[HISS] CuAg₉ [P2/m]: V/N = 17.2 Å³ per atom
[r2SCAN meta-GGA] Pu₂ThO₆ [P3̄m1]: V/N = 13.7 Å³ per atom
[r2SCAN meta-GGA] GaIrSr [P4/nmm]: V/N = 23.8 Å³ per atom
[HSE06+D3] NaBiW2O8 [I-4]: V/N = 12.9 Å³ per atom
[r2SCAN meta-GGA] Fe₆CaAs₄ [P6̄m2]: V/N = 15.2 Å³ per atom
[r2SCAN meta-GGA] Ga₆ZnCa [P4/mmm]: V/N = 19.1 Å³ per atom
[HISS] Cu₃SeF₂ [Immm]: V/N = 13.6 Å³ per atom
[r2SCAN+U] montroydite (HgO) [Pnma]: V/N = 16.7 Å³ per atom; vs measured: volume = 16.07 Å³/atom (diffraction)
[DFT-LDA] Pt3Al [Pm-3m], -0.8% biaxial strain in the (110) plane: V/N = 14.2 Å³ per atom
[rVV10] TiAs2S6 [R3], -1.5% biaxial strain in the (0001) plane: V/N = 23.7 Å³ per atom
[DFT (PBEsol)] Ga₃AgPtPd₃La₂ [Cm]: V/N = 19.2 Å³ per atom
[r2SCAN meta-GGA] MgIn19 [P4/mmm]: V/N = 25.9 Å³ per atom
[r2SCAN meta-GGA] GaPdHfLi [F4̄3m]: V/N = 15.3 Å³ per atom
[r2SCAN+rVV10] MoSiO₅ [Cc]: V/N = 12.9 Å³ per atom
[DFT (PBEsol)] Rb₆OSe₂ [P3̄m1]: V/N = 32.2 Å³ per atom
[DFT (PBEsol)] AlCsSi [P6₃/mmc]: V/N = 31.6 Å³ per atom
[r2SCAN meta-GGA] TiRhLi₄O₆ [C2]: V/N = 8.8 Å³ per atom
[r2SCAN+rVV10] BeCs₂Br₄ [Pnma]: V/N = 34.5 Å³ per atom
[GFN1-xTB (tight binding)] ordered Ga₀.₄Al₀.₆As [Cm], -1.6% uniaxial strain along [100]: V/N = 22.4 Å³ per atom
[SG4] CuNiTaSi₂ [I4̄m2]: V/N = 12.9 Å³ per atom
[MACE-MPA-0 (a learned potential that was trained on PBE), at its own relaxed structure and not DFT's] HgSO₄ [Pmn2₁]: V/N = 13.8 Å³ per atom; vs measured: volume = 12.59 Å³/atom (diffraction)
[r2SCAN meta-GGA] ordered ZnS₀.₂₅Se₀.₇₅ [Cm], -1.5% biaxial strain in the (001) plane: V/N = 21.6 Å³ per atom
[r2SCAN meta-GGA] Al₅Ni₂Nb [I4/mmm]: V/N = 13.8 Å³ per atom
[r2SCAN meta-GGA] Cu₃P₄O₁₄ [P1̄]: V/N = 10.8 Å³ per atom
[r2SCAN meta-GGA] Chevrel-type Mo₆CdS₈: V/N = 18.5 Å³ per atom
[HSE06+D3] SiH₃Cl [Cmc2₁], at 4 GPa: V/N = 12.6 Å³ per atom
[HISS] Zn₃Ta [P6̄m2]: V/N = 15.8 Å³ per atom
[r2SCAN+U] Ti₂GeO₃ [C2/m]: V/N = 13.2 Å³ per atom
[PET-MAD-S 1.6 (machine-learned potential)] Lu2BiSbO6 [R3], -0.5% biaxial strain in the (0001) plane: V/N = 16.0 Å³ per atom
[r2SCAN meta-GGA] Al₄Co₂₅ [I4̄3m]: V/N = 11.2 Å³ per atom
[DFT (PBEsol)] Hg4CdS5 [R3m]: V/N = 25.2 Å³ per atom
[r2SCAN meta-GGA] CoGe₁₃Si₁₇P [P1]: V/N = 20.9 Å³ per atom